| compound | symmetry | functional | remark | result | experiment |
|---|---|---|---|---|---|
| Y6PdGe2 | P-62m | r2SCAN meta-GGA | - | states at the Fermi level 0.67 per eV per atom | - |
| CaRuGe$_2$ | P2$_1$/m | r2SCAN meta-GGA | - | reflectance (450 nm) 47 %; reflectance (550 nm) 45 %; reflectance (633 nm) 45 %; reflectance (650 nm) 46 % | - |
| Y$_4$RhS$_3$ | Cmmm | r2SCAN meta-GGA | - | states at the Fermi level per eV per atom of its element (Y 4d) 0.93; states at the Fermi level per eV per atom of its element (Rh 4d) 0.33; states at the Fermi level per eV per atom of its element (S 3p) 0.067 | - |
| wurtzite BeSe | P63mc | HSE06 hybrid DFT | - | electronic permittivity 5.55; refractive index 2.36; birefringence 0.027; reflectance below the gap 0.163; electronic polarisability 4.96 Å³ per formula unit | BeSe (F-43m): electronic permittivity = 6.1 |
| Ag$_2$MnSiSe$_4$ | I$\bar{4}$2m | r2SCAN+rVV10 | - | bulk modulus 58 GPa | - |
| amorphous lanthanum zirconium germanium oxide (Zr/(La+Zr+Ge) = 0.42, Ge/(La+Zr+Ge) = 0.07) | - | r2SCAN+rVV10 | a learned potential made the glass | Cahill-Pohl minimum thermal conductivity at 300 K 0.83 W/(m K); Cahill-Pohl minimum thermal conductivity at high temperature 0.91 W/(m K); longitudinal speed of sound 4.87 km/s; transverse speed of sound 2.51 km/s | - |
| SrYIn$_4$O$_8$ | R3m | r2SCAN meta-GGA | - | elastic constant (C11) 179 GPa; elastic constant (C12) 105 GPa; elastic constant (C13) 97.3 GPa; elastic constant (C33) 187 GPa; elastic constant (C44) 30.1 GPa; elastic constant (C14) 7.7 GPa | - |
| TlAg$_2$CaF$_8$ | P2/m | r2SCAN meta-GGA | - | electrons per atom (filled shells, F 2p) 5.7; band centre from the Fermi level (filled shells, F 2p) -3.76 eV | - |